Computed values

Task: estimate the r²SCAN+rVV10 result for YOF(0001) with a NdHg(100) overlayer (remark: this method failed a lab check: work of separation).
Answer: work of separation 0.63 J/m²

Task: estimate the r2SCAN result for Rh2Ga in Pnma.
Answer: states at the Fermi level per eV per atom of its element (Rh 4d) 0.78, states at the Fermi level per eV per atom of its element (Ga 4s) 0.037 and states at the Fermi level per eV per atom of its element (Ga 4p) 0.11

Task: estimate the r2SCAN result for Li2ScAsSe4 in P2/m.
Answer: energy above hull 40 meV/atom, cohesive energy 3.72 eV/atom and density 4.52 g/cm³

Q: What does PBEsol give for beta-Zn2V2O7 in C2/m?
A: The energy of formation is -2.05 eV per atom.

Task: estimate the HSE06 result for the Sb_Ge defect in clinopyroxene CaZnGe2O6 (remark: further charges may be stable).
Answer: transition level above valence band (+1/-1) 3.52 eV and transition level below conduction band (+1/-1) 0.98 eV

Task: estimate the r²SCAN+rVV10 result for Ag2RuBr4F2 in C2/m.
Answer: electrons per atom (filled shells, Ag 4d) 9.9, band centre from the valence band top (filled shells, Ag 4d) -2.39 eV, electrons per atom (filled shells, Ru 4d) 6.2, band centre from the valence band top (filled shells, Ru 4d) -3.21 eV, electrons per atom (filled shells, Br 4p) 5.3 and band centre from the valence band top (filled shells, Br 4p) -2.55 eV

Q: What does DD-RSH-CAM give for Na2BeGeSe3S in P1 (+0.75% biaxial strain in the (001) plane)?
A: The calculated smallest direct gap is 3.814 eV.

Task: estimate the HSE06 with spin–orbit coupling result for hole carriers in L12 ZrPt3 in Pm-3m.
Answer: highest power factor over relaxation time (300 K) 0.77 ×10¹⁰ W/(m K² s), highest power factor over relaxation time (600 K) 0.39 ×10¹⁰ W/(m K² s) and highest power factor over relaxation time (900 K) 0.95 ×10¹⁰ W/(m K² s)

Task: estimate the r²SCAN+rVV10 shifted to the HSE06 gap result for KLiZrTe3 in P21/m.
Answer: refractive index at 589 nm (at 17° from a) 3.01, refractive index at 589 nm (along b) 3.65 and refractive index at 589 nm (at 35° from c) 3.91

Task: estimate the r²SCAN+U result for NiTi2O5 in Cmcm (at 600 K).
Answer: cubic forces at classical thermal displacements percent of harmonic 20, four phonon percent of heat carrying phonons scattering 13 and tunnelling percent of conductivity 21

Task: estimate the r2SCAN result for NbNi2Pt6 in C2/m.
Answer: states at the Fermi level 0.68 per eV per atom

Q: What does HSE06 give for Sr3GeO in Pnma?
A: The calculated least direct gap is 0.73 eV.

Task: estimate the r2SCAN result for Rb2TiSi6O15 in Cc (remark: signs depend on the cell's orientation).
Answer: Pockels coefficient (r11) -0.66 pm/V, Pockels coefficient (r21) -0.49 pm/V, Pockels coefficient (r51) 0.47 pm/V, Pockels coefficient (r31) -0.34 pm/V, Pockels coefficient (r23) 0.28 pm/V and Pockels coefficient (r62) 0.23 pm/V

Task: estimate the r²SCAN shifted to the HSE06 gap result for Ba3CaAm2O9 in P-3m1.
Answer: onset of direct absorption at 1 per μm 3.21 eV, calculated onset above band gap 0.16 eV, direct absorption at 589 nm 0.00 per μm and efficiency of an ideal solar cell 0.5 μm thick by direct absorption 1.9 %

Task: estimate the r²SCAN+rVV10 result for C24H34N2O10 in P-1.
Answer: energy above hull 124 meV/atom, cohesive energy 4.74 eV/atom and density 1.40 g/cm³

Q: What does PBEsol give for SrAs2S4 in P1?
A: The mean electronic relative permittivity is 7.582 and the long-wavelength refractive index (mean over directions) is 2.754.

Q: What does r²SCAN+rVV10 give for TlGaCl4 in Pnma?
A: The distance to the next valence band is 0.00 eV.

Task: estimate the r2SCAN result for Cu6AgGa in P-6m2.
Answer: states at the Fermi level 0.24 per eV per atom

Task: estimate the r2SCAN result for La2RuC4 in Ibam.
Answer: bulk modulus 129 GPa

Q: What does r2SCAN give for the neutral V_Pt defect in Cu3Au-type Pt3Sn (Pt-rich)?
A: The unrelaxed formation energy is 0.86 eV and the change of net moment is 0.0 μB.

Task: estimate the r2SCAN result for K2Cu3Ge5O14 in P-1.
Answer: elastic constant (C24) -2.6 GPa, elastic constant (C25) -7.8 GPa, elastic constant (C26) -3.9 GPa, elastic constant (C34) 7.5 GPa, elastic constant (C35) -20.3 GPa and elastic constant (C36) -0.5 GPa

Task: estimate the HSE06 with spin–orbit coupling result for electron carriers in Rb4H4Te2O10·10H2O in P-1.
Answer: Seebeck coefficient at 300 K (doping 1e+18 per cm³) -461 μV/K, Seebeck coefficient at 300 K (doping 1e+19 per cm³) -266 μV/K, Seebeck coefficient at 300 K (doping 1e+20 per cm³) -103 μV/K and Seebeck coefficient at 300 K (doping 1e+21 per cm³) -22 μV/K

Q: What does r2SCAN give for Mo2C in P-31m?
A: The lattice constant a is 5.217 Å and the lattice constant c is 4.750 Å.

Task: estimate the optPBE-vdW result for LuCuO2 in R-3m.
Answer: calculated smallest direct gap 2.897 eV

Task: estimate the PBEsol result for ZrIrIn5 in P4/mmm.
Answer: bulk modulus 99 GPa

Q: What does r2SCAN give for Y2CoGa2 in C2/m?
A: The shear modulus is 44.4 GPa, the Young's modulus is 111 GPa, the Poisson ratio is 0.25, the density is 6.05 g/cm³, the hydrostatic bulk modulus is 74.7 GPa and the universal anisotropy index is 0.38.

Task: estimate the r²SCAN+rVV10 result for HoZrSb in I4/mmm.
Answer: hydrostatic bulk modulus 85.5 GPa

Task: estimate the r2SCAN result for Sr2LaRuO6 in C2/m.
Answer: Curie Weiss temperature -155 K

Task: estimate the HSE06 result for chalcostibite CuSbS2 (-3.6% uniaxial strain along [010], other dimensions held).
Answer: calculated smallest direct gap 2.044 eV, energy relative to the unstrained cell 9.531 meV/atom and uniaxial stress, positive in tension -4.086 GPa
In the lab, unstrained CuSbS2 (Pnma) shows a smallest direct gap of 1.6 eV (300 K, optical absorption).

Task: estimate the PET-OMAD-S (machine-learned potential) result for Mg3N2 in P63/mmc.
Answer: bulk modulus 112 GPa

Q: What does r2SCAN give for Pd4InSn in C2/m?
A: The permittivity at 633 nm (ε1) is -6.9 and the permittivity at 633 nm (ε2) is 9.2.

Q: What does BLYP give for FeWO4 in P-1 (on the lattice of CuWO4)?
A: The density of states within about 0.4 eV of the Fermi level is 0.501 states/eV per atom, the spin polarisation near the Fermi level is -99.80 % and the largest spin moment on one atom is 3.598 μB.
As measured, FeWO4 (P2/c) has an ordered moment of 4.75 μB (for Fe, at 30 K, by neutron diffraction, on a powder).